First-principles data

We ran r²SCAN on the (110) surface of TaZn3 (space group Pm-3m) and found that its surface energy γ is 2.24 J/m^2.
We ran r²SCAN+rVV10 on triclinic C$_{14}$H$_{20}$N$_{2}$NiO$_{8}$S$_{2}$ (space group P$\bar{1}$, triclinic) and found that its local magnetic moment on N is 0.04 Bohr magnetons and its local magnetic moment on Ni is 1.67 Bohr magnetons.
We ran a learned potential on melt-quenched amorphous Sb$_{18}$Te$_{48.4}$Se$_{33.6}$ and found that its volumetric mass density is 5.499 g/cm^3, its number density of atoms is 30.051 atoms/nm³ and its mean coordination number ⟨r⟩ is 2.561.
We ran r²SCAN on cubic Gd$_{3}$Cu$_{3}$Sb$_{4}$ (space group I$\bar{4}$3d, cubic) and found that its principal component of the electric field gradient at the gadolinium site is 6.71 ×10²¹ V/m², its Gd-site field-gradient asymmetry parameter is 0.01, its magnitude of the Gd quadrupole coupling constant is 206 MHz, its position of the highest-frequency peak in the gadolinium NQR spectrum is 103 MHz, its principal component of the electric field gradient at the copper site is 0.147 ×10²¹ V/m² and its Cu-site field-gradient asymmetry parameter is 0.25.
When Sr4Sb2S (space group I4/mmm) is calculated with LDA, the direction-averaged hole mass m$_{h}$ (harmonic mean) is 0.267 m0.
We ran r²SCAN+rVV10 on V2MoCrN4 (space group P-6m2) and found that its formation enthalpy is -0.94 eV atom⁻¹.
When Cs3(BH4)(B12H12) (space group P23) is calculated with r²SCAN (remark: has imaginary modes), the high-frequency dielectric constant is 2.37, the RI is 1.54, the optical birefringence is 0.000, the below-gap reflectance is 0.045, the electronic part of the polarisability (α$_{el}$) is 35.7 Å³ per formula unit and the highest longitudinal-optic (LO) polar mode frequency is 2625 cm-1.
We ran r²SCAN on scheelite-type holmium orthovanadate and found that its shear modulus μ is 67.2 GPa, its modulus of elasticity is 177 GPa, its Poisson's ratio is 0.32, its ρ$_{calc}$ is 6.68 g/cm^3, its inverse volume compressibility is 163 GPa and its elastic anisotropy (universal index) is 0.42. When it is measured, the bulk modulus is 160 GPa (powder, high-pressure XRD in argon).
We ran r²SCAN on hexagonal Zr$_{6}$TiSb$_{2}$ (space group P$\bar{6}$2m, hexagonal) and found that its interband contribution to ε$_{2}$ at 3 eV is 15 and its interband contribution to ε$_{2}$ at 5 eV is 9.7.
We ran Boltzmann equation in r²SCAN+rVV10, with P's mass set to 74.9 on SrThAsP (space group R3m) (temperature: 300, grain: 50, mass of: P, mass: 74.9) and found that its relative coherence contribution to the lattice thermal conductivity at 300 K (BTE, r2SCAN, one element's mass changed) is 0.56 %, its 4-phonon to total scattering rate ratio τ$_{4ph}$⁻¹/τ$_{tot}$⁻¹ for heat-carrying modes with one element's mass rescaled (phonon BTE, r2SCAN, 300 K) is 8.9 %, its mean free path Λ$_{50}$ at which the normalized cumulative κ$_{lat}$ reaches 0.5 (r²SCAN BTE, one element's mass modified, T = 300 K) is 37.7 nm, its lattice thermal conductivity along the a axis at 300 K from the Boltzmann transport equation in r2SCAN with the atomic mass of one element changed is 9.91 W m-1 K-1, its b-direction κ$_{ph}$ at 300 K from the Peierls–Boltzmann equation at the r²SCAN level, with one element assigned a different atomic mass is 9.91 W m-1 K-1 and its lattice thermal conductivity along the c axis at 300 K (BTE, r2SCAN, one element's mass modified) is 6.00 W m-1 K-1.
When orthorhombic CsRbPdCl$_{4}$ (space group Pmmm, orthorhombic) is calculated with r²SCAN (remark: without LO-TO splitting), the top zone-centre optical mode is 316 cm-1.
We ran r²SCAN on trigonal LaYAg$_{2}$Sn$_{2}$ (space group P3m1, trigonal) and found that its Ag 4d orbital occupancy per atom is 9.7, its centroid of the occupied Ag 4d PDOS (E$_{F}$ = 0) is -5.43 eV, its Sn 5s orbital occupancy per atom is 1.4, its centroid of the occupied Sn 5s PDOS (E$_{F}$ = 0) is -7.81 eV, its Sn 5p orbital occupancy per atom is 3.2 and its centroid of the occupied Sn 5p PDOS (E$_{F}$ = 0) is -2.37 eV.
When tetragonal Ta$_{4}$CoP (space group P4/mcc, tetragonal) is calculated with r²SCAN, the superconducting Tc (mu* = 0.10) is 0.53 K and the superconducting Tc (mu* = 0.16) is 0.00 K.
We ran r²SCAN+U on orthorhombic TlNiGaO$_{4}$ (space group Imma, orthorhombic) and found that its average electron effective mass is 0.21 m0.
When trigonal K$_{3}$V$_{3}$O$_{8}$ (space group P$\bar{3}$m1, trigonal) is calculated with HSE, the high-frequency dielectric constant is 3.58, the RI is 1.89, the optical birefringence is 0.075, the below-gap reflectance is 0.095 and the electronic part of the polarisability (α$_{el}$) is 22.4 Å³ per formula unit.
When a WSe$_{2}$(0001)/MgO(100) stack is calculated with r²SCAN+rVV10 with HSE06 band edges, the ΔE$_{v}$ (WSe$_{2}$ relative to MgO) is 0.944 eV and the ΔE$_{c}$ (WSe$_{2}$ relative to MgO) is -4.33 eV.
We ran r²SCAN on largely disordered Hf$_{3}$Pt on a ZrO$_{2}$ substrate, with 2 O/nm² at the interface (remark: a learned potential made the glass) and found that its vacuum work function of the separated metal slab is 3.620 eV and its work of separation with slabs frozen at the interface geometry is 4.674 J/m^2.
When Na2TlInBr4 (space group P2/m) (-1.5% uniaxial strain along [100]) is calculated with GGA-PBEsol, the strain energy is 0.320 meV per atom and the uniaxial stress σ (positive in tension) is -0.223 GPa.
When the (100) half-Heusler niobium iron antimonide surface (terminated by half a layer of Fe over NbSb) is calculated with r²SCAN, the workfunction is 3.62 eV.
When a substitutional scandium impurity at the tungsten site ($\mathrm{Sc_{W}}$) in 2H-tungsten diselenide (space group P6$_{3}$/mmc, hexagonal) is calculated with r²SCAN+rVV10 with HSE06 band edges (remark: further charges may be stable), the ZPL position for electron capture by a center of charge 0 is 1.07 eV, the relaxation energy for electron capture in charge state 0 is 0.03 eV, the vertical emission energy for radiative electron capture by the 0 state is 1.04 eV and the free-to-bound emission linewidth at 300 K (electron capture in charge state 0) is 0.10 eV.
We ran r²SCAN+SOC on hexagonal NbMoCo$_{6}$ (space group P$\bar{6}$m2, hexagonal) and found that its spin magnetisation is 0.37 T.
When tetragonal NbIn$_{2}$ (space group P4/mmm, tetragonal) is calculated with r²SCAN, the interband contribution to ε$_{2}$ at 3 eV is 22 and the interband contribution to ε$_{2}$ at 5 eV is 12.
We ran r²SCAN on monoclinic AlIr$_{2}$Cu$_{21}$ (space group P2/m, monoclinic) and found that its ρ$_{calc}$ is 10.21 g/cm^3, its mean nearest-neighbor separation is 2.508 Å, its lattice parameter a is 4.427 Å, its cell parameter along the b axis is 10.27 Å, its lattice constant c is 6.248 Å and its β (conventional cell) is 90.29 deg.
We ran r²SCAN on K3HoV2O8 (space group P-3m1) and found that its high-frequency dielectric constant is 3.17, its RI is 1.78, its optical birefringence is 0.010, its below-gap reflectance is 0.079, its electronic part of the polarisability (α$_{el}$) is 22.7 Å³ per formula unit and its highest longitudinal-optic (LO) polar mode frequency is 1011 cm-1.
When MgRu4Si3 (space group P4/mmm) is calculated with r²SCAN, the plasma energy ħω_p is 6.24 eV, the √⟨v_F²⟩ is 6.69 ×10⁵ m/s, the resistivity–mean free path product (ρλ) is 9.80 ×10⁻¹⁶ Ω m², the lowest plasma frequency ω$_{p}$ is 5.95 eV, the maximum plasma frequency is 6.38 eV and the ρ$_{0λ}$ along the best axis is 9.48 ×10⁻¹⁶ Ω m².
We ran r²SCAN on Gd on InAs(110) and found that its interfacial energy γ is -3.72 J/m^2.
When hexagonal Ni$_{2}$ZrSi (space group P6$_{3}$/mmc, hexagonal) is calculated with r²SCAN+SOC, the MAE per unit volume is -0.078 MJ/m³, the magnetic anisotropy ΔE is -0.013 meV per magnetic atom and the spin magnetisation is 0.06 T.
When rhombohedral PbBi$_{2}$Po$_{2}$S$_{2}$ (space group R$\bar{3}$m, rhombohedral) is calculated with r²SCAN+rVV10, the electron effective mass in the ab plane is 0.082 m0 and the electron effective mass along the c axis is 0.11 m0.
We ran r²SCAN on Mg3Zn3S2Te4 (space group P3m1) and found that its lowest optical phonon frequency at Γ (imaginary shown as negative) is 25.32 cm-1.
When monoclinic NiPd$_{2}$Ga$_{8}$ (space group C2/m, monoclinic) is calculated with r²SCAN, the (ρλ)_max (worst transport axis) is 15.4 ×10⁻¹⁶ Ω m².
We ran PET-OMat-S (machine-learned potential) on tetragonal WRh$_{3}$Al$_{2}$ (space group P4/mmm, tetragonal) and found that its elastic stiffness c44 is 149.4 GPa, its VRH Poisson's ratio is 0.262, its polycrystalline longitudinal sound velocity is 6.030 km/s, its isotropic aggregate V$_{S}$ is 3.425 km/s and its θ$_{D}$^el is 471.2 K.
We ran r²SCAN+rVV10 on hexagonal Ca$_{10}$Bi$_{3}$Sb$_{3}$ (space group P$\bar{6}$2m, hexagonal) and found that its mean Bader charge on calcium atoms is 1.31 e, its mean Bader charge on bismuth atoms is -2.11 e and its mean Bader charge on antimony atoms is -2.16 e.